DFT-PBEsol run on Y3ScCu4 [P4/mmm] finished: c33 = 134.8 GPa, c44 = 40.89 GPa, νH = 0.289, polycrystalline longitudinal elastic wave velocity vl = 4.708 km/s, transverse elastic wave velocity in the polycrystal = 2.565 km/s, θD^el = 318.4 K
RPA@r2SCAN run on GaSi5 [P-6m2] finished: ΔEf = 0.6 eV per atom
DFT-r2SCAN run on Ti₃Ta₂Nb₂ [C2/m] finished: ε1 at 633 nm = -4.3, imaginary part of the dielectric constant at a wavelength of 633 nm = 12
rSCAN run on anti-CdCl2-type yttrium hypocarbide (remark: doubtful: it includes the strain energy of another functional's geometry) finished: ΔEf = -0.5 eV per atom
DFT-r2SCAN run on CaY₂Sc [P4/mmm] finished: magnetic moment = 0.0 μB/atom
DFT-HSE06 run on Ba₂CuTeO₆ [C2/m] (remark: the highest of several in any direction) finished: νLO(Γ) = 747 cm⁻¹
r2SCAN with HSE06 band edges run on BiGa2S4 [P4/nnc], Br on S's site, in the growth that favours it most (remark: further charges may be stable) finished: defect formation energy ΔHD,q (q = +1, EF = EV) = -1.05 eV, defect formation energy ΔHD,q (q = -1, EF = EV) = 3.50 eV
the study of adsorption in HSE06 (starting from r2SCAN's structures) run on LuAl₃C₃ [P6₃/mmc], (10-10)-oriented surface (remark: at this coverage) finished: adsorption energy E_ads of H at the HSE06 level = -0.38 eV
r2SCAN with HSE06 band edges run on RbZn₂(HPO₄)(PO₄) [P-1], C-on-O substitution (C_O), 2i position, fractional coordinates 0.43, 0.7, 0.55 finished: (+1/+2) defect level above the top of the valence band = 0.96 eV, (+1/+2) defect level below the bottom of the conduction band = 5.00 eV, (0/+1) defect level above the top of the valence band = 3.22 eV, (0/+1) defect level below the bottom of the conduction band = 2.74 eV, (−1/0) defect level above the top of the valence band = 3.77 eV, (−1/0) defect level below the bottom of the conduction band = 2.19 eV
DFT-r2SCAN run on Fe₂RuPd [Fm-3m], (331)-oriented surface finished: WF = 4.6 eV
r2SCAN+rVV10 run on Rb2NpS2Cl2 [I4/mmm] finished: average volume per atom = 32 Å³ per atom
r2SCAN+rVV10 run on palladium diselenide [P2₁/c] finished: average volume per atom = 22 Å³ per atom; vs experimental value: PdSe2 (Pbca): volume 21.20 Å³/atom (diffraction)
PET-OMat-S (machine-learned potential) run on Al₃GaSb₂Bi₂ [Fmm2], uniaxially strained by -3% along [010] finished: average volume per atom = 31 Å³ per atom
DFT-r2SCAN run on L12 VRh₃, uniaxially strained by -1.5% along [111] (remark: without LO-TO splitting) finished: highest optical phonon frequency at Γ = 244 cm⁻¹
DFT-r2SCAN run on CrMn₂Rh₉ [P4/mmm] finished: modulus of rigidity = 127 GPa, Young's modulus (Y) = 321 GPa, Poisson's ratio ν = 0.26, crystal density = 11 g/cm^3, bulk modulus −V(∂P/∂V) = 225 GPa, universal elastic anisotropy index = 0.56
r2SCAN + spin-orbit coupling run on hexagonal perovskite RbMgH3 [P63/mmc], electrons finished: S (900 K, doping 1e+18 cm⁻³) = -520 uV/K, S (900 K, doping 1e+19 cm⁻³) = -323 uV/K, S (900 K, doping 1e+20 cm⁻³) = -142 uV/K
vdW-DF-C09 run on SrPb₃Po₄ [Pm-3m] finished: conduction-band effective mass = 0.08 m0
DFT-r2SCAN run on MgHfZrPd [P4mm] finished: average volume per atom = 20 Å³ per atom
DFT-r2SCAN run on Zr5CuIn3 [P-62m] (remark: metallic, and in good metals electrons carry most of the heat) finished: Pugh's ratio B/G = 2.09, P-wave velocity VP = 4.82 km/s, transverse sound velocity = 2.61 km/s, mean sound speed = 2.91 km/s, Debye temperature TD = 312 K, theoretical minimum κL = 0.72 W/m·K
DFT-r2SCAN run on MgHfZr₂N [P4/mmm] finished: average volume per atom = 18 Å³ per atom
DFT-r2SCAN run on Sc₃Ti [Imm2] finished: elastic constant C44 = 34.7 GPa, elastic constant C55 = 26.2 GPa, elastic constant C66 = 36.2 GPa
r2SCAN+rVV10 run on CdI [P-3m1] finished: magnetic moment = 0.0 μB/atom
r2SCAN+rVV10 run on SrCaTe4 [P4/nbm] finished: elastic constant C11 = 67.5 GPa, elastic constant C12 = 45.1 GPa, elastic constant C13 = 18.2 GPa, elastic constant C33 = 61.0 GPa, elastic constant C44 = 22.8 GPa, elastic constant C66 = 49.0 GPa
DFT-r2SCAN run on Sc2IrIn [P4/mmm] finished: elastic constant C11 = 190 GPa, elastic constant C12 = 41.2 GPa, elastic constant C13 = 79.5 GPa, elastic constant C33 = 125 GPa, elastic constant C44 = 64.9 GPa, elastic constant C66 = 54.5 GPa